crystal, symmetry, system, functional, remark, result, lab value
Al3ScC3, P6_3/mmc, "B_{C}, Wyckoff position 4f (1/3, 2/3, 0.09), most favorable growth conditions for the defect", r2SCAN with HSE06 band edges, -, E_form at the VBM (q = +1) 1.48 eV; E_form at the VBM (q = 0) 1.35 eV; E_form at the VBM (q = -1) 1.39 eV, -
brucite-type cadmium dihydroxide, -, -, r2SCAN+SOC, -, r2SCAN-calculated gap including spin-orbit effects 2.30 eV, "Cd(OH)2 (P-3m1): band gap = 4.45 eV (nanostructure, 40 nm, optical absorption)"
Ti6CoAs2, P-62m, -, DFT (r2SCAN), -, shortest Ti–Co distance 2.39 Å; shortest Ti–As distance 2.67 Å, -
Rh5Nb2Zr, Pbam, -, DFT (r2SCAN), -, volume-specific absorption cross-section σ_abs/V of a small sphere in H₂O (400–700 nm) 8.4 μm²/μm³; volume-specific absorption cross-section σ_abs/V of a small sphere in H₂O (700–1350 nm) 3.2 μm²/μm³, -
FeAl, R-3m, -, r2SCAN+SOC, -, magnetic anisotropy constant K 0.30 MJ/m³; anisotropy energy E_ani 0.049 meV per magnetic atom; magnetocrystalline anisotropy field μ₀H_A 0.72 T; magnetic hardness parameter κ 0.59; theoretical (BH)_max 211 kJ/m³; spin-only magnetisation 1.03 T, -
C (carbon), C2/m, "ε_[100] = -1%, uniaxial", MACE-MPA-0 (machine-learned potential), -, E(ε) − E(0) 2.238 meV atom⁻¹; applied uniaxial stress (σ > 0 for tension) -11.79 GPa, -
Zn3Au3Ag2, Immm, -, DFT (r2SCAN), -, volume-specific absorption cross-section σ_abs/V of a small sphere in H₂O (400–700 nm) 22 μm²/μm³; volume-specific absorption cross-section σ_abs/V of a small sphere in H₂O (700–1350 nm) 1.2 μm²/μm³, -
GaSF, P3m1, "2D sheet, 1 ML", SevenNet-l3i5+D3(BJ) (machine-learned potential), -, ΔH_f -1.43 eV/atom, -
Pmmn Ag3Sn(100) on P63/mmc Re(10-11), -, -, r2SCAN+rVV10, -, interfacial work of separation 3.25 J m⁻²; minimum distance across the interface d_min 2.77 Å; Φ(Ag3Sn) − Φ(Re) -0.61 eV, -
Mn2Ni5Cu, I4/mmm, -, rMS-RPBEl, -, magnetic moment 1.25 μB per atom, -
SrY2RhO6, P21/c, "(11-1) surface, ending in O over Y2O and O, from the bulk band edges", DFT (r2SCAN), -, surface ionization potential 3.23 eV, -
RuZnSr2O6, C2/m, "(20-1) surface plane, outermost layer half a layer of Zn, subsurface SrO2", DFT (r2SCAN), -, on-site magnetic moment μ of the outermost Ru atoms 0.89 Bohr magnetons, -
ZrNI (zirconium nitride iodide), R-3m, -, HSE06+SOC, -, "intrinsic σ/τ along the a axis at 600 K 0.00036 ×10¹⁸ per Ω m s; intrinsic σ/τ along the a axis at 900 K 0.019 ×10¹⁸ per Ω m s; conductivity-to-relaxation-time ratio (undoped, c direction, 600 K) 3e-05 ×10¹⁸ per Ω m s; conductivity-to-relaxation-time ratio (undoped, c direction, 900 K) 0.0013 ×10¹⁸ per Ω m s", -
In6PtPd5, Cmmm, -, DFT (r2SCAN), -, Re(ε) at 633 nm -3.2; Im(ε) at 633 nm 6.4, -
AlxGa1−xSb (x = 0.25)/AlxGa1−xSb (x = 0.375) interface grown on GaSb(001), -, -, HSE06+SOC, -, conduction band offset ΔE_c (positive if lower in Al0.25Ga0.75Sb) 0.125 eV; valence band offset ΔE_v (positive if lower in Al0.375Ga0.625Sb) 0.053 eV; theoretical E_g(Al0.25Ga0.75Sb) 0.880 eV; theoretical E_g(Al0.375Ga0.625Sb) 1.058 eV, -
Ni3Pt, Pmmm, -, DFT (r2SCAN), -, elastic tensor component C44 131 GPa; elastic tensor component C55 72.6 GPa; elastic tensor component C66 137 GPa, -
Pt4O5, P42/m, -, DFT (r2SCAN), -, ρ 12.63 g/cm³; cohesive energy of the solid 4.62 eV/atom; DOS at E_F 0.433 per eV per atom, -
PtPdTeO6, P-31c, -, DFT (r2SCAN), -, ΔH_f -0.74 eV/atom, -
Ru2MgSr6O12, C2/m, -, DFT (r2SCAN), -, average spin moment per Ru atom including induced moments 2.75 Bohr magnetons, -
AlK3As2, P-1, "Se_{As}, on the 2i (0.13, 0.91, 0.54) site", r2SCAN+rVV10 with HSE06 band edges, -, (+1/0) donor level above the valence band 1.12 eV; (+1/0) donor level below the conduction band 0.03 eV, -
SnNb2O6(100) (C2/c)/HfZrO4(10-2) (P2_1) [ferroelectric hafnia (210)] interface, -, -, r2SCAN+rVV10, -, interfacial work of separation 0.78 J m⁻²; minimum distance across the interface d_min 2.09 Å; interfacial dipole energy -0.55 eV, -
RhMnYbGe2, I-4m2, -, DFT (r2SCAN), -, theoretical E_g 0.00 eV, -
rutile SnO2, P42/mnm, B on Sn's site, DD-RSH-CAM, -, (+3/+2) triple donor level above the valence band 1.58 eV; (+3/+2) triple donor level below the conduction band 2.57 eV; (+2/0) transition level above the valence band 2.09 eV; (+2/0) transition level below the conduction band 2.06 eV; (0/-1) acceptor level above the valence band 2.75 eV; (0/-1) acceptor level below the conduction band 1.40 eV, -
La8CSe4S3, R-3m, -, r2SCAN+rVV10, "metallic, and in good metals electrons carry most of the heat", "bulk modulus divided by modulus of rigidity 1.82; longitudinal wave velocity 4.79 km s⁻¹; v_t 2.70 km s⁻¹; mean sound velocity v_m 3.00 km s⁻¹; T_Debye 300 K; κ_ph,min 0.64 W/mK", -